For ruthenium, the first ionization energy is 7.36 eV. The first ionization energy of vanadium is 6.75 eV. In the gas phase, palladium has a first ionization energy of 8.34 eV as a free atom. The element indium has a first ionization energy of 5.79 eV. The first ionization energy of xenon is 12.13 eV. The first ionization energy of bismuth is 7.29 eV. The measured first ionization energy of selenium is 9.75 eV. What is the first ionization energy of cadmium? It is 8.99 eV. The first ionization energy of chlorine is 12.97 eV. What is the first ionization energy of tungsten? It is 7.86 eV.